Compound & Space group & Case & Method & Remark & Result & observed \\
\hline
HgZn$_2$S$_3$ & Cc, #9 & - & r²SCAN+rVV10 & - & shear modulus 26 GPa; E-modulus 71 GPa & - \\
Sc$_2$Ni$_2$Si$_3$ & Cmcm, #63 & - & r2SCAN meta-GGA & - & formation energy -0.8 eV per atom & - \\
AgInS$_2$ (110) deposited on InGaP$_2$ (112) [zincblende (110)], lattice match 2 & - & - & r²SCAN+rVV10 & not checked against measurements & valence band step from InGaP$_2$ to AgInS$_2$ -0.27 eV; conduction band step from InGaP$_2$ to AgInS$_2$ -0.86 eV & - \\
Ba2CaF8 & Cm & - & r2SCAN meta-GGA & - & Ba-site V$_{zz}$ 4.57 ×10²¹ V/m²; electric field gradient asymmetry η at the barium nucleus 0.29; Ba quadrupolar coupling magnitude 26.1 MHz; highest ν$_{NQR}$(Ba) 13.2 MHz; Ca-site V$_{zz}$ 2.45 ×10²¹ V/m²; electric field gradient asymmetry η at the calcium nucleus 0.63 & - \\
C17H12Cl5N4Re & P-1 & - & r²SCAN+rVV10 & - & formation energy -0.1 eV per atom & - \\
cubic GaN & - & - & DFT (PBEsol) & - & atomic volume 11 Å³/atom & GaN (P63mc): volume = 11.52 Å³/atom (diffraction) \\
Rb$_2$Te$_2$Se$_3$ & C2/m, #12 & - & r²SCAN+rVV10 & - & reflectance (λ = 450 nm) 30 %; reflectance (λ = 550 nm) 51 %; reflectance (λ = 633 nm) 46 %; reflectance (λ = 650 nm) 45 % & - \\
Rb2TiP2 & Ibam & - & optB86b-vdW & - & atomic volume 31 Å³/atom & - \\
Mg$_2$Rh$_2$Zn & P4/mbm, #127 & - & r2SCAN meta-GGA & - & ρλ figure of merit along the worst transport axis 41.0 ×10⁻¹⁶ Ω m² & - \\
ordered In$_{0.5}$Ga$_{0.5}$P & P3m1, #156 & - & SCAN & - & formation energy -0.3 eV per atom & - \\
Li$_2$In$_5$ & P4/mbm, #127 & - & r2SCAN meta-GGA & - & electronic DOS at the Fermi energy 0.36 per eV per atom & - \\
ordered Ga$_{0.5}$Al$_{0.5}$N & Pmc2$_1$, #26 & Al 2p level, reference: aluminium, in space group 225 & r2SCAN meta-GGA & - & core-level binding energy referenced to the VBM 71.46 eV; chemical shift of the core level -1.24 eV; initial-state shift -3.01 eV; final-state contribution to the core-level shift 1.77 eV & - \\
Ta$_3$AlC$_2$ & P6$_3$/mmc, #194 & pressurized to 16 GPa & HSE06 hybrid DFT & - & lowest q = 0 optical phonon frequency ν$_{opt}$ (minus sign if imaginary) 56.77 cm⁻¹ & - \\
NbFe3B2 & Cmmm & - & r2SCAN meta-GGA & - & Nb-site V$_{zz}$ 5.95 ×10²¹ V/m²; electric field gradient asymmetry η at the niobium nucleus 0.68; Nb quadrupolar coupling magnitude 46.0 MHz; highest ν$_{NQR}$(Nb) 7.38 MHz; B-site V$_{zz}$ -0.61 ×10²¹ V/m²; electric field gradient asymmetry η at the boron nucleus 0.04 & - \\
PdP$_2$ & Pa-3, #205 & - & PET-MAD-S 1.6 (machine-learned potential) & - & longitudinal acoustic velocity (polycrystalline average) 6.404 km s⁻¹; shear sound speed (polycrystalline) 3.502 km s⁻¹; Debye temperature Θ$_D$ from the average sound velocity 463.4 K & - \\
Ba$_4$AuSe$_3$ & Pm-3m, #221 & - & r²SCAN+rVV10 & - & avg. Bader vol. (Ba) 28.8 Å3; avg. Bader vol. (Au) 44.1 Å3; avg. Bader vol. (Se) 43.4 Å3 & - \\
Ba$_2$AlO$_3$F & P4/nmm, #129 & - & HSE06 hybrid DFT & - & calculated minimum vertical gap between the valence and conduction bands 5.04 eV; calculated E$_g$^SOC 4.46 eV & - \\
PtAuIn$_4$ & P4/mmm, #123 & - & r2SCAN meta-GGA & - & In-site V$_{zz}$ -4.63 ×10²¹ V/m²; electric field gradient asymmetry η at the indium nucleus 0.84; In quadrupolar coupling magnitude 86.4 MHz; highest ν$_{NQR}$(In) 13.5 MHz & - \\
K$_2$SrCu$_4$O$_8$ & Immm, #71 & - & r2SCAN meta-GGA & - & calculated E$_{gap}$ 1.0 eV & - \\
RbNbO3 & P4mm & C on O's site, site 2c at 0.5 0 0.6 & r²SCAN with HSE06 band edges & - & unpaired electron number in the q = +4 state 0.00; unpaired electron number in the q = +3 state 1; unpaired electron number in the q = +2 state 0.00; unpaired electron number in the q = +1 state 1; unpaired electron number in the q = 0 state 0.00; unpaired electron number in the q = -1 state 1 & - \\
Zr$_5$Ge$_2$ & C2/c, #15 & - & r2SCAN meta-GGA & - & meta-GGA (r2SCAN) adsorption energy for *H -1.23 eV & - \\
Tm$_2$Ir$_3$Ga$_9$ & Cmcm, #63 & - & r²SCAN, from the optical spectrum & - & Drude plasma frequency 3.59 eV & - \\
InAs0.0625Sb0.9375/In0.5625Ga0.4375Sb on InP0.0625Sb0.9375(001) & - & - & HSE06+SOC & a layer has next to no gap & conduction band step from InAs$_{0.0625}$Sb$_{0.9375}$ to In$_{0.5625}$Ga$_{0.4375}$Sb 0.017 eV; valence band step from In$_{0.5625}$Ga$_{0.4375}$Sb to InAs$_{0.0625}$Sb$_{0.9375}$ -0.102 eV; calculated E$_g$(InAs$_{0.0625}$Sb$_{0.9375}$) 0.008 eV; calculated E$_g$(In$_{0.5625}$Ga$_{0.4375}$Sb) -0.078 eV & - \\
UOBr$_3$ & P4$_2$/mnm, #136 & - & r²SCAN+rVV10 & without LO-TO splitting & ω$_{max}$(Γ) 419 cm⁻¹ & - \\